Computed values

wurtzite cobaltous oxide (CoO) in P6₃mc by r²SCAN+U → heat capacity Cv at 50 K 7.8 J/(mol K), heat capacity Cv at 100 K 17.8 J/(mol K), heat capacity Cv at 200 K 32.2 J/(mol K), heat capacity Cv at 298 K 39.8 J/(mol K), heat capacity Cv at 600 K 47.0 J/(mol K), heat capacity Cv at 1000 K 48.8 J/(mol K); vs lab value: CoO (Fm-3m): heat capacity 55.2 J/(mol K) (298.15 K, evaluated compilation)
ZrNi₄Pd in F4̄3m by DFT (r2SCAN) → E above hull 0.0 meV/atom, E_coh 5.16 eV per atom, Fermi-level density of states 0.79 per eV per atom, bare Sommerfeld coefficient 11.10 mJ/(mol K²), calculated density 9.40 g/cm3
La₂AuAl₇ in P4mm by DFT (r2SCAN) → E above hull 0.0 meV/atom, E_coh 4.20 eV per atom, Fermi-level density of states 0.24 per eV per atom, bare Sommerfeld coefficient 5.7 mJ/(mol K²), calculated density 5.24 g/cm3, E_form (SOC) -0.569 eV per atom
Ba₈Ni₃Si₄₃ in R32 by DFT (r2SCAN) → E above hull 11 meV/atom, E_coh 4.53 eV per atom, Fermi-level density of states 0.21 per eV per atom, bare Sommerfeld coefficient 27.0 mJ/(mol K²), calculated density 3.76 g/cm3